First-principles data

## SrLaTiO4 (space group Aem2)
HSE06 hybrid DFT results
computed VBM–CBM gap: 1.4 eV

## ordered GaTe₀.₇₅S₀.₂₅ (space group No. 160)
HSE06 hybrid DFT results
computed VBM–CBM gap: 0.9 eV

## InNbZr₂(110) (space group No. 123), film thickness 9.9 Å
HSE06 hybrid DFT results
computed VBM–CBM gap: 0.0 eV

## HfRu2B2 (space group I4/mmm)
r2SCAN meta-GGA results
computed VBM–CBM gap: 0.0 eV

## AuCoNa₄O₅ (space group No. 63)
HSE06 hybrid DFT results
computed VBM–CBM gap: 3.9 eV

## CuSeCl (space group No. 64)
HSE06 hybrid DFT results
computed VBM–CBM gap: 1.1 eV

## Lu0.5Bi0.5VO4 (space group I41/a), random alloy
HSE06 hybrid DFT results
computed VBM–CBM gap: 3.5 eV

## Zn3V2O8 (space group P-1)
PBE0 results
computed VBM–CBM gap: 5.0 eV
expt.: Zn3V2O8 (Cmce): band gap 2.96 eV (powder, UV-vis absorption edge with integrating sphere)

## In₂ZnS₂Te₂ (space group No. 1)
HSE06 hybrid DFT results
computed VBM–CBM gap: 1.8 eV

## Ga₂Se₂Te (space group No. 109), (001) in-plane biaxial strain of -1.5%
HSE06 hybrid DFT results
computed VBM–CBM gap: 2.6 eV

## PmH₂Br (space group No. 164)
HSE06 hybrid DFT results
remark: 4f levels left out
computed VBM–CBM gap: 2.4 eV

## PtN₂O₂ (space group No. 166), +2.4% axial strain in the [11̄00] direction
DD-PBE0 results
computed VBM–CBM gap: 3.1 eV